{"compound": "Y3AmV4O16", "space_group": "C222", "method": "r2SCAN", "mean atomic volume [Å^3/atom]": 13.5}
{"compound": "Na2 Se4 Si1 Zn1", "space_group": "#82", "system": "under an applied pressure of 6 GPa", "method": "PET-OMAD-S+D3(BJ) (machine-learned potential)", "mean atomic volume [Å^3/atom]": 20.1}
{"compound": "B4 Mn2 Ta1", "space_group": "#71", "method": "r2SCAN", "mean atomic volume [Å^3/atom]": 8.8}
{"compound": "Cu2 La3 P4 Zn2", "space_group": "#164", "method": "r2SCAN", "mean atomic volume [Å^3/atom]": 20.0}
{"compound": "zinc blende GaAs", "space_group": "#216", "method": "HSE06+D3", "mean atomic volume [Å^3/atom]": 22.1, "expt.": "volume = 22.59 Å³/atom (diffraction)"}
{"compound": "LaGe", "space_group": "Cmcm", "method": "r2SCAN", "mean atomic volume [Å^3/atom]": 27.0}
{"compound": "Au3 Na1 O4", "space_group": "#14", "method": "r2SCANh", "mean atomic volume [Å^3/atom]": 14.2}
{"compound": "ordered Sc0.5Al0.5N", "space_group": "#160", "system": "under an applied pressure of 6 GPa", "method": "TPSS", "mean atomic volume [Å^3/atom]": 12.2}
{"compound": "B1 Si3 Zr5", "space_group": "#193", "method": "r2SCAN", "mean atomic volume [Å^3/atom]": 17.5}
{"compound": "Mo1 Ni1 O3", "space_group": "#148", "system": "+2% (0001) biaxial strain", "method": "r2SCAN+rVV10", "mean atomic volume [Å^3/atom]": 10.3}
{"compound": "Br1 F5 O3 Te1", "space_group": "#14", "method": "r2SCAN+rVV10", "mean atomic volume [Å^3/atom]": 14.5}
{"compound": "Ni10 Sb1 Sn1", "space_group": "#12", "method": "HISS", "mean atomic volume [Å^3/atom]": 11.6}
{"compound": "In1 Pd2 Y5", "space_group": "#140", "method": "r2SCAN", "mean atomic volume [Å^3/atom]": 26.1}
{"compound": "B2 Na1 O6 Ra1 Y1", "space_group": "#148", "method": "r2SCAN", "mean atomic volume [Å^3/atom]": 14.1}
{"compound": "Au1 Te5 Y6", "space_group": "#12", "method": "r2SCAN+rVV10", "mean atomic volume [Å^3/atom]": 28.9}
{"compound": "C3 Cl1 N1", "space_group": "#11", "system": "under an applied pressure of 3 GPa", "method": "HSE06+D3", "mean atomic volume [Å^3/atom]": 15.2}
{"compound": "ordered W0.5Mo0.5Ge0.5Si1.5", "space_group": "#99", "method": "PBEsol", "mean atomic volume [Å^3/atom]": 13.7}
{"compound": "Bi1 Sb1 Te3", "space_group": "#11", "method": "rev-vdW-DF2", "mean atomic volume [Å^3/atom]": 33.9}
{"compound": "ErPdSb", "space_group": "P63mc", "method": "r2SCAN", "mean atomic volume [Å^3/atom]": 22.0}
{"compound": "Ag1 Ba6 O2", "space_group": "#15", "method": "r2SCAN+rVV10", "mean atomic volume [Å^3/atom]": 44.7}
{"compound": "Na2 Ni1 O6 Pd2", "space_group": "#12", "method": "r2SCAN+U", "mean atomic volume [Å^3/atom]": 11.6}
{"compound": "Au1 Cu2", "space_group": "#62", "method": "r2SCAN", "mean atomic volume [Å^3/atom]": 13.6}
{"compound": "Cd1 Hg1 S7 Zn5", "space_group": "#160", "method": "PET-OMAD-S+D3(BJ) (machine-learned potential)", "mean atomic volume [Å^3/atom]": 20.2}
{"compound": "B2NP", "space_group": "R3m", "system": "-0.75% biaxial strain in the (0001) plane", "method": "r2SCAN", "mean atomic volume [Å^3/atom]": 8.6}
{"compound": "Mo1 O3", "space_group": "#7", "method": "r2SCAN", "mean atomic volume [Å^3/atom]": 14.6, "expt.": "Mo1 O3 (Pnma): volume = 12.68 Å³/atom (293 K, diffraction)"}
{"compound": "As2 Nb1", "space_group": "#12", "method": "r2SCANh+SOC", "mean atomic volume [Å^3/atom]": 18.0, "expt.": "volume = 18.01 Å³/atom (295 K, diffraction)"}
{"compound": "Co1 Ir1 Si1", "space_group": "#129", "method": "PBEsol", "mean atomic volume [Å^3/atom]": 12.2}
{"compound": "Ru5 Si4 Ti1", "space_group": "#123", "method": "TM", "mean atomic volume [Å^3/atom]": 12.8}
{"compound": "Ta4W", "space_group": "I4/m", "method": "HSE12s", "mean atomic volume [Å^3/atom]": 17.6}
{"compound": "Cd2 H6 Sr1", "space_group": "#162", "method": "r2SCAN", "mean atomic volume [Å^3/atom]": 14.2}
{"compound": "antifluorite K2Te", "method": "LDA", "mean atomic volume [Å^3/atom]": 41.5, "expt.": "volume = 45.15 Å³/atom (diffraction)"}
{"compound": "H1 Np1 S1", "space_group": "#187", "method": "r2SCAN", "mean atomic volume [Å^3/atom]": 16.6}